DFT (r2SCAN) gives Sn₃Sb₂Se₆ (P-31m, trigonal) a volume of 29.0 Å^3/atom.
r2SCAN+rVV10 predicts that LiSr₂InBr₆ (R3, rhombohedral) has an unsigned quadrupole coupling constant (QCC) of In of 30.3 MHz and a max. NQR freq. (In) of 5.05 MHz.
HSE03+SOC gives CsSnFBr₂ (P2₁/m, monoclinic) (at p = 3 GPa) a volume of 28.3 Å^3/atom.
DFT (PBEsol) predicts that LaNiO₂ (P4/mmm, tetragonal) (-3% (100) biaxial strain) has an average DOS within approximately ±0.2 eV of the Fermi level of 0.317 states/eV per atom, a Fermi-surface average of vF of 4.807 10⁵ m/s, a maximum local spin moment of 0.000 μB, an E(ε) − E(0) of 23.33 meV/atom and a half-trace of the in-plane stress tensor (compression negative) of -10.71 GPa.
hybrid DFT (HSE06) gives Sr₃Mn₂O₆ (I4/mmm, tetragonal) a calculated bandgap of 2.58 eV.
DFT (r2SCAN) predicts that Y2BiH3 (C2/m) has a 1s-projected electron count per H site in the occupied bands of 1.2 and a mean energy of the filled hydrogen 1s states measured from the valence band edge of -5.14 eV.
DFT-LDA predicts that ZrHf₂Se₆ (P-31m, trigonal) (remark: doubtful: it includes the strain energy of another functional's geometry) has an E_f of -1.33 eV per atom.
PBEsol+SOC predicts that CaCrF₆ (R-3m, rhombohedral) (lattice parameters set to SrCrF₆ values) has a magnetization M of 0.25 μB/atom.
DFT (r2SCAN) gives ammonium lanthanum sulfate (NH₄La(SO₄)₂) (P2₁/m, monoclinic) a principal EFG component Vzz at the N site of 0.74 ×10²¹ V/m², a (Vxx − Vyy)/Vzz at the N site of 0.84, an unsigned quadrupole coupling constant (QCC) of N of 0.364 MHz, a max. NQR freq. (N) of 0.350 MHz, a principal EFG component Vzz at the La site of 11.8 ×10²¹ V/m² and a (Vxx − Vyy)/Vzz at the La site of 0.70.
r2SCAN+rVV10 with HSE06 band edges predicts that Se vacancy in In3SbSe6 (P21/m) (site 2e at 0.64 0.25 0.06) (remark: further charges may be stable; By its imaginary polar vibration the perfect crystal would distort at 0 K, and these numbers are for the undistorted form) has a (0/2+) level relative to the valence band maximum of 0.55 eV and a (0/2+) level's depth below the conduction band minimum of 0.59 eV.
r2SCAN with HSE06's shift gives amorphous 70HfO₂-30SiO₂ (mol%) (remark: a learned potential made the glass) a calculated Eg (Tauc) of 5.673 eV and a refractive index at 633 nm of 1.915.
r2SCAN+rVV10 predicts that Sb-121 Moessbauer spectrometry of Mn₃Sb₄(N₂H₄)₂(OH)₂S₈ (P-1, triclinic) has a site-averaged isomer shift δIS (rel. to InSb) of -4.43 mm/s.
r2SCAN+rVV10 gives K₂Cu₂Te₅ (Cmcm, orthorhombic) an average Bader volume of K of 21.0 Å3, an average Bader volume of Cu of 15.2 Å3 and an average Bader volume of Te of 37.7 Å3.
As measured, Ag (P63/mmc) has a = 2.886, c = 10 Å (diffraction). DFT (PBEsol) predicts that 4H-silver (P6₃/mmc, hexagonal) (remark: doubtful: the k-mesh, or the interpolation on it, may be too coarse) has a lattice constant a of 2.854 angstrom and a c-axis lattice parameter of 9.446 angstrom.
r2SCAN+U gives Ca₂InMoO₆ (P2₁/c, monoclinic) an incompressibility of 160 GPa.
DFT (PBEsol) predicts that ZrCo₅ (F-43m, cubic) (remark: without LO-TO splitting) has a highest-frequency Γ mode without LO–TO splitting of 376 cm⁻¹.
DFT (PBEsol) predicts that ordered Mg₀.₂₅Hg₀.₅Zn₀.₂₅Te (P-4m2, tetragonal) has a volume of 32.4 Å^3/atom.
r2SCAN+rVV10 predicts that CaCl2·6H2O (P321) has an unsigned quadrupole coupling constant (QCC) of Cl of 5.40 MHz and a max. NQR freq. (Cl) of 2.70 MHz.
r2SCAN+rVV10 gives ordered W₀.₇₅Mo₀.₂₅Te₀.₅SeS₀.₅(0001) surface (P3m1, trigonal) (terminated by Se over W, Se and Te) an E_vac − EF of 4.61 eV.
DFT (r2SCAN) gives Sc4InSnN2 (P-6m2) a L* (CIELAB colour) of 76, a redness (a*) of 2, a yellowness (b*) of 8 and a CIELAB chroma C* of 8.
hybrid DFT (HSE06) predicts that YRu2Ga2C (P4/mmm) has an incompressibility of 177 GPa.
DFT (r2SCAN) predicts that Ba₃CeSn₂O₉ (P-3m1, trigonal) has a formation energy relative to the convex hull of 1 meV/atom, an E_coh of 5.61 eV per atom, a D_calc of 6.81 g/cm³ and a spin-orbit-corrected formation energy per atom of -2.795 eV per atom.
Experimentally, SrZrO3 (Pnma) has a Young's modulus of 169.5 GPa (perovskite, ceramic, pressureless sintered, nanoindentation), a Poisson's ratio of 0.25, a density of 5.52 g/cm³ (theoretical (X-ray) density, alternative report) and a bulk modulus of 157 GPa (powder, quoted from McKnight et al. and Knight and Bull). DFT (r2SCAN) predicts that orthorhombic strontium zirconate (Pnma, orthorhombic) has a shear elastic modulus of 89.7 GPa, a tensile modulus of 227 GPa, a lateral contraction ratio ν of 0.26, a D_calc of 5.43 g/cm³, a bulk modulus (K) of 160 GPa and a universal anisotropy index A^U of 0.03.
DFT (r2SCAN) gives Sc₃Ni₂Zn₃(11-20) surface (P-62m, hexagonal) (terminated by 2 Sc over Zn) an E_vac − EF of 3.30 eV.
hybrid DFT (HSE06) gives Y₈CSe₃S₃ (R-3m, rhombohedral) a calculated bandgap of 0.00 eV.
DFT (r2SCAN) predicts that RbGaSi3O8 (P-1) has an elastic modulus c11 of 138 GPa, an elastic modulus c12 of 23.7 GPa, an elastic modulus c13 of 20.2 GPa, an elastic modulus c22 of 160 GPa, an elastic modulus c23 of 52.3 GPa and an elastic modulus c33 of 82.7 GPa.
r2SCAN+U predicts that FeP₃O₁₁ (C2/c, monoclinic) (absolute temperature 300 K) has a cubic anharmonicity of the forces at classical thermal amplitudes as a percentage of the harmonic term of 13, a percent of heat-carrying phonon scattering due to four-phonon processes of 19 and a wave-like tunneling share of κL in percent of 10.
DFT (r2SCAN) gives LaMg₂Ni₉ (R-3m, rhombohedral) a Re εr at 633 nm wavelength of -7.8 and an imaginary relative permittivity (2nk) at 633 nm of 23.
DFT (r2SCAN) predicts that ordered AcLa₂O₄I₀.₅Br₀.₅ (I4/mmm, tetragonal) has a calculated Eg (direct) of 3.330 eV.
DFT (r2SCAN) predicts that Ba6SrYb2Al6O18 (R-3m) (temperature: 600) has a c-axis phonon thermal conductivity κph at T = 600 K (Boltzmann transport equation, r²SCAN meta-GGA) of 0.81 W m-1 K-1.
DFT (r2SCAN) predicts that Co₂NiGe₃ (Pnma, orthorhombic) has a shear elastic modulus of 86 GPa and a tensile modulus of 216 GPa.
LDA (VWN) gives Ag6BiSb (Pmm2) an average DOS within approximately ±0.4 eV of the Fermi level of 0.300 states/eV per atom.